Ga2Al2As3Sb in Cmm2, +2% uniaxial strain along [010]; HSE06; unit cell dimension a 8.202 Å; b-axis lattice constant 8.377 Å; length of lattice vector c 5.749 Å; ρ 4.540 g/cm^3; average distance from each atom to its closest neighbor 2.499 Å; min. Sb–1NN distance 2.596 Å
tetragonal intermetallic BaAgSn in No. 129; r2SCAN; unit cell dimension a 4.955 Å; length of lattice vector c 7.760 Å; ρ 6.342 g/cm^3; average distance from each atom to its closest neighbor 3.088 Å
Y-cesium tin triiodide; optB88-vdW; unit cell dimension a 10.451 Å; b-axis lattice constant 4.753 Å; length of lattice vector c 17.731 Å; vs observed: a = 10.35, b = 4.763, c = 17.684 Å (300 K, diffraction, on the paper's own axes)
tetragonal magnesium silver indium sulfide (Mg2AgInS4) in No. 121, Ga atom occupying a Mg lattice site, 1-in-10 replacement; r2SCAN; unit cell dimension a 5.791 Å; length of lattice vector c 11.30 Å; mean dopant-site bond length (CN = 4) 2.432 Å; change in average atomic volume 0.347 %
monoclinic manganese palladium telluride (MnPdTe4) in No. 12; PBEsol; unit cell dimension a 12.75 Å; b-axis lattice constant 3.887 Å; length of lattice vector c 6.870 Å; ρ 7.745 g/cm^3; average distance from each atom to its closest neighbor 2.633 Å; angle between the a and c axes of the conventional cell 122.2 deg
cubic intermetallic CoIr3Ga4 in No. 229; r2SCAN; unit cell dimension a 6.004 Å; ρ 14.04 g/cm^3; average distance from each atom to its closest neighbor 2.600 Å
CsCl-type PdIn, +2% equibiaxial strain in (111); r2SCAN; unit cell dimension a 3.293 Å; ρ 10.30 g/cm^3; average distance from each atom to its closest neighbor 2.782 Å; min. Pd–1NN distance 2.782 Å; longest Pd bond length in the first coordination shell 2.874 Å; ε_⊥ (normal to the (111) plane) -1.648 %; vs observed: unstrained PdIn (CsCl type, Pm-3m): a = 3.246 Å
tetragonal titanium selenide (Ti5Se4) in No. 87, Mg atom occupying a Ti lattice site (12-fold site), 1-in-15 replacement; r2SCAN; unit cell dimension a 9.681 Å; length of lattice vector c 3.523 Å; mean dopant-site bond length (CN = 12) 2.838 Å; change in average atomic volume 0.788 %
rhombohedral indium gallium magnesium oxide (InGaMgO4) in No. 160; r2SCAN; unit cell dimension a 3.343 Å; length of lattice vector c 25.28 Å
monoclinic Na2B8O13 (disodium octaborate) in No. 14; MS2; unit cell dimension a 8.426 Å; b-axis lattice constant 17.785 Å; length of lattice vector c 6.511 Å; lattice parameter β 95.75 deg
monoclinic tin bismuth sulfide (SnBi4S7) in No. 8; PBEsol; unit cell dimension a 13.45 Å; b-axis lattice constant 3.963 Å; length of lattice vector c 11.63 Å; ρ 6.509 g/cm^3; average distance from each atom to its closest neighbor 2.754 Å; angle between the a and c axes of the conventional cell 103.9 deg